First-principles data

Ge2SiN4 (P21/m), +1% biaxial strain in the (001) plane / HSE06@PBE / computed E_g: 4.47 eV
MoTiN (P3m1) / DFT (r2SCAN) / electrical resistivity at 300 K: 19.7 micro-ohm cm
NiK2F5 (P21/c) / r²SCAN+U / highest magnetic moment on any atom: 0.91 μB / saturation magnetisation μ_0M_s: 0.00 T / energy advantage of parallel spin alignment over the best alternative arrangement: -42 meV per magnetic atom
BN (Fmm2), ε_biax = -1% in the (010) plane / vdW-DF-cx / atomic volume: 8.5 Å³ per atom; vs experiment: unstrained BN (F-43m): volume = 5.91 Å³/atom (diffraction)
IrRu (P-6m2) / DFT (r2SCAN) / computed E_g: 0.00 eV
Mo2InKO8 (P-3m1) / DFT (r2SCAN) / ρ_calc: 3.70 g/cm3 / cohesion energy: 5.24 eV atom⁻¹
MnCl (R-3m) / r²SCANh / highest magnetic moment on any atom: 4.34 μB / saturation magnetisation μ_0M_s: 0.00 T / energy advantage of parallel spin alignment over the best alternative arrangement: -324 meV per magnetic atom
zinc-blende AlP (F-43m), ε_biax = -1% in the (001) plane / DFT (PBEsol) / computed E_g: 1.36 eV; vs experiment: unstrained AlP (F-43m): band gap = 2.45 eV (300 K, indirect absorption edge)
TaAg2NaTe4 (P-42m) / r²SCAN+rVV10 / total magnetic moment per atom: 0.00 μB per atom
Ge2OS (P-4m2) / rev-vdW-DF2 / ρ_calc: 4.433 g/cm3 / ⟨d_NN⟩: 2.357 Å / a-axis length: 4.136 Å / c-axis lattice parameter: 4.233 Å / mean Ge-site bond distance (CN = 4): 2.357 Å
TaOsAg2O6 (P21/c) / DFT (r2SCAN) / highest magnetic moment on any atom: 1.16 μB / saturation magnetisation μ_0M_s: 0.00 T / absolute DOS spin polarization at E_F: 0.0 % / energy advantage of parallel spin alignment over the best alternative arrangement: -168.8 meV per magnetic atom
scheelite-type YAsO4 / DFT (r2SCAN) / static k value: 12.2
Na4HCl3 (Pm-3m) / DFT (PBEsol) (remark: doubtful) / hole eff. mass (directional harmonic avg.): 4.128 mₑ
Rb2Te (R-3) / r²SCAN+rVV10 / total magnetic moment per atom: 0.00 μB per atom
Cu2AgI3 (Imm2) / r²SCAN+rVV10 / atomic volume: 29.1 Å³ per atom
ZnCu3Ca2Si4 (P-4m2), wavelength: 555, thickness: 10 / DFT (PBEsol) / colour coordinate b*: -3 / CIELAB chroma: 4 / planar-surface α_s: 46 % / light transmittance τ_v of a layer of thickness 10 nm under daylight illumination: 31 % / bandwidth of hyperbolic dispersion: 0.00 eV / difference in %R between polarizations (λ = 555 nm): 16 points
CuGeO3 (P21/c) / DFT (r2SCAN) / computed E_g: 1.19 eV; vs experiment: CuGeO3 (Pmma): optical gap = 3.5 eV (roughly, at an unstated temperature, from the absorption edge)
Sn3Pt2IrY3 (P-62m) / DFT (r2SCAN) / total magnetic moment per atom: 0.00 μB per atom
LaB6 (Pm-3m), ε_biax = -0.8% in the (001) plane / DFT (PBE) / atomic volume: 10.1 Å³ per atom; vs experiment: unstrained LaB6 (Pm-3m): volume = 10.26 Å³/atom (diffraction)
layered RhLiO2, ε_biax = -3% in the (0001) plane / DFT (PBEsol) / bulk modulus B: 149 GPa
TcCrSr2O6 (I4/m), double counting: following, kelvin: 600 / PBEsol+DMFT at 600 K, paramagnetic / E_g (DMFT, paramagnetic): 0.0 eV / largest PM-state long-lived site magnetic moment along one axis calculated with DMFT: 2.7 μB / largest instantaneous local magnetic moment along one axis from DMFT: 2.90 μB
delta′-NbN (P63/mmc), ε_biax = +1.2% in the (0001) plane / DFT (PBEsol) / lattice strain Δd/d_0 of the (0001) planes: -0.643 %
FeLi3O4 (Cmmm) / DFT (r2SCAN) / ρ_calc: 3.66 g/cm3 / E_hull (compound itself excluded from the hull): 77 meV atom⁻¹ / cohesion energy: 4.40 eV atom⁻¹
Ba3P14 (P1) / r²SCAN+rVV10 / formation energy per atom: -0.54 eV atom⁻¹
RbMg2Sb2 (I4/mmm) / DFT (r2SCAN) / transparency bandwidth above the lowest plasmon energy: 0.00 eV / bandwidth of hyperbolic dispersion: 0.00 eV / CIELAB chroma: 6 / CIELAB lightness: 59 / CIELAB a*: 6 / colour coordinate b*: -2
Cd5Zr2S4Cl10 (P2) / HSE06+D3 / total magnetic moment per atom: 0.00 μB per atom
GaBNP (P3m1), ε_biax = -3% in the (0001) plane / DFT (r2SCAN) / m_e*: 0.24 mₑ
RuMg2Ge (P63/mmc) / DFT (r2SCAN) / ρ_calc: 5.29 g/cm3 / E_hull (compound itself excluded from the hull): 46 meV atom⁻¹ / cohesion energy: 3.66 eV atom⁻¹ / DOS at the Fermi level: 0.53 per eV per atom
AuSmAs2 (Pnma) / DFT (r2SCAN) / ρ_calc: 9.65 g/cm3 / E_hull (compound itself excluded from the hull): 55 meV atom⁻¹ / DOS at the Fermi level: 0.11 per eV per atom
BiSb3S3Te3 (Cm), free-standing 2D crystal, 2L / PET-OMat-S+D3(BJ) (machine-learned potential) / energy of cleavage: 0.43 J/m²
LaIr (Fm-3m) / DFT (PBE) / formation energy per atom: -0.45 eV atom⁻¹
Dion–Jacobson layered perovskite Nb3Ca2RbO10 / hybrid DFT (HSE06) / computed smallest direct band-gap energy E_g,dir: 3.60 eV / ρ_calc: 4.38 g/cm3 / E_hull (compound itself excluded from the hull): 40 meV atom⁻¹